Computed values

With r2SCAN+rVV10, we obtain for Rh3MnSb4 [P2/m] a calculated density of 8.91 g/cm3, an energy of cohesion of 4.46 eV per atom and a density of states at the Fermi level of 0.246 per eV per atom.
With HSE06 hybrid DFT, we obtain for AgInW2O8 [C2/c] a calculated direct band gap of 3.37 eV, a bandgap calculated with spin–orbit coupling (SOC) of 3.24 eV and a calculated direct gap Eg,dir with spin-orbit coupling included of 3.31 eV. Experiment gives AgInW2O8 (phase not stated) a band gap of 3.12 eV. Experiment gives AgInW2O8 (P2/c) a band gap of 3.12 eV (nanostructure, UV-vis diffuse reflectance).
With r2SCAN meta-GGA, we obtain for Ga4Ni4Ba3 [I-43m] an optical reflectivity R at 450 nm of 49 %, an optical reflectivity R at 550 nm of 57 %, an optical reflectivity R at 633 nm of 54 % and an optical reflectivity R at 650 nm of 53 %.
With HSE06 hybrid DFT, we obtain for a Fe-on-Si substitution (FeSi) in a-Si42.86N57.14 (remark: this method failed its lab check in oxides; a learned potential made the glass; the carrier often lies away from the defect) a standard deviation over sites of the 0/-1 transition level above the valence band edge of 0.08 eV and a standard deviation over sites of the -2/-3 transition level above the valence band edge of 0.14 eV.
With r2SCAN+rVV10, with independent particles, we obtain for PbSi3Te4 [R3m] (gap: own, wavelength: 248, period: 100, width: 30, height: 150) a real part of the film's complex refractive index at 248 nm of 1.46 and a film extinction coefficient at 248 nm of 2.38.
Calculations on p-type transport in Na3OCl [Pm-3m] with HSE06 + spin-orbit coupling (remark: The holes are so heavy that they may hop rather than move in bands, which the calculation assumes) yield a Seebeck coefficient α for a doping density of 1e+18/cm³ at 600 K of 900 uV/K, a Seebeck coefficient α for a doping density of 1e+19/cm³ at 600 K of 701 uV/K, a Seebeck coefficient α for a doping density of 1e+20/cm³ at 600 K of 503 uV/K and a Seebeck coefficient α for a doping density of 1e+21/cm³ at 600 K of 308 uV/K.
Calculations on Mn3Cr4 [I4/mmm] with r2SCAN meta-GGA yield a calculated energy band gap of 0.0 eV.
With r2SCAN+rVV10, we obtain for BaMgSbH [P3m1] a ΔE(VB1–VB2) of 0.20 eV.
Calculations on Ru3Ta [I4/mmm] with PBEsol + spin-orbit coupling yield a ΔSC of 0.69 meV, a relative width of the superconducting gap distribution of 54 %, a λL of 43 nm, a SC coherence length (ξ) of 79 nm, a Sommerfeld constant γ including the electron-phonon factor (1 + λ) of 16 mJ/(K² mol of formula units) and a D(EF) including both spins of 1.00 per eV per atom.
With r2SCAN meta-GGA, we obtain for CrLa3S6 [Pnnm] an energy above hull (E_hull) of 23 meV/atom, an energy of cohesion of 5.44 eV per atom and a calculated density of 4.84 g/cm3.
Calculations on CeScSi-type TiGdGe with r2SCAN meta-GGA yield a m(Gd) of 7.31 μ_B, a m(Ti) of 0.97 μ_B and a m(Ge) of -0.13 μ_B.
With r2SCAN+U, we obtain for Cr7P6O24 [P-1] a largest on-site spin moment (sphere-integrated) of 3.13 μ_B.